Calculated properties

La2Ir4AgGe3 (lanthanum iridium silver germanide) (P-4m2) / r2SCAN / electron occupation of the 5d subshell per lanthanum atom: 2.1 / normalized first moment of the occupied La 5d projected density of states about E_F: -3.00 eV / electron occupation of the 4f subshell per lanthanum atom: 0.2 / normalized first moment of the occupied La 4f projected density of states about E_F: -2.02 eV / electron occupation of the 5d subshell per iridium atom: 8.1 / normalized first moment of the occupied Ir 5d projected density of states about E_F: -2.81 eV
intermetallic Cu4Zn3 (I4/mmm) / r2SCAN / lightness (L*): 90 / a* value: -2 / b*: 32 / CIE 1976 a,b chroma: 32
cubic LaAlO3 (Pm-3m) / r2SCANh / mean atomic volume: 10.8 Å³ per atom; vs experiment: volume 11.08 Å³/atom (diffraction)
fergusonite samarium niobate / r2SCAN / shear modulus: 57.0 GPa / Young's modulus of elasticity: 151 GPa / Poisson's ratio σ: 0.32 / calculated density: 6.57 g cm⁻³ / bulk modulus under hydrostatic loading: 134 GPa / elastic anisotropy index Aᵁ: 1.1
ThCr2Si2 (I4/mmm) / r2SCAN / magnetization M: 0.00 μ_B/atom
VPd6Sb (vanadium palladium antimonide) (P4/mmm) / r2SCAN / Fermi-level density of states g(E_F) in the presence of SOC: 0.57 per eV per atom
ScSCl (Pmmn) / r2SCAN+rVV10 / bulk modulus B: 33 GPa
C15H8Br2O3 (P-1) / r2SCAN+rVV10 / hole effective mass at 12° from the normal to the ab plane: 2.9 m0 / m_h* (24° from a*): 6.7 m0 / effective mass of holes at 19° to the b-axis: 34 m0
In2SbAs (I-42d) / r2SCAN+rVV10 / modulus of the antimony nuclear quadrupole coupling e²Qq/h: 17.5 MHz / highest pure quadrupole resonance frequency of antimony: 5.25 MHz / arsenic electric field gradient (V_zz): 1.06 ×10²¹ V/m² / EFG asymmetry parameter η at the As site: 0.00 / modulus of the arsenic nuclear quadrupole coupling e²Qq/h: 8.00 MHz / highest pure quadrupole resonance frequency of arsenic: 4.00 MHz
intermetallic Nb5Mo3 (P4/mmm), at 3 GPa / PET-OMat-S (machine-learned potential) / frequency of the lowest Γ-point optical mode (negative values denote imaginary frequencies): 50.91 1/cm
intermetallic Fe2Al9 (P21/c) / MN12-SX / calculated E_gap: 0.00 eV
cubic barium zirconate (Pm-3m) / PBE / bulk modulus B: 150 GPa
Ba1.5Sr0.5ZnWO6 (Fm-3m), disordered solid solution / HSE06 / calculated E_g (with SOC): 4.49 eV / calculated direct gap E_g^dir: 4.57 eV / calculated bowing parameter b of the energy gap: 0.06 eV
YCuS2 (P2/m) / r2SCAN shifted to the HSE06 gap / calculated offset of the absorption onset above the band gap: 0.41 eV / energy at which direct absorption first reaches 10 per micrometre: 2.84 eV / α_direct at λ = 589 nm: 0.00 per μm / η_max of an ideal 0.5 μm thick solar cell (direct transitions only): 9.8 %
HfCo4As2 (hafnium cobalt arsenide) (P42/mnm), (100) surface plane, 7.0 Å film / r2SCAN / near-Fermi-level density of states (DOS, window half-width ≈ 0.2 eV): 0.584 states/eV per atom / spin polarisation near the Fermi level: -42.43 % / largest atomic spin magnetic moment: 2.070 Bohr magnetons
CrB-type YCo / r2SCAN / yttrium electric field gradient (V_zz): -1.96 ×10²¹ V/m² / EFG asymmetry parameter η at the Y site: 0.34 / cobalt electric field gradient (V_zz): -3.89 ×10²¹ V/m² / EFG asymmetry parameter η at the Co site: 0.28 / modulus of the cobalt nuclear quadrupole coupling e²Qq/h: 39.6 MHz / highest pure quadrupole resonance frequency of cobalt: 8.41 MHz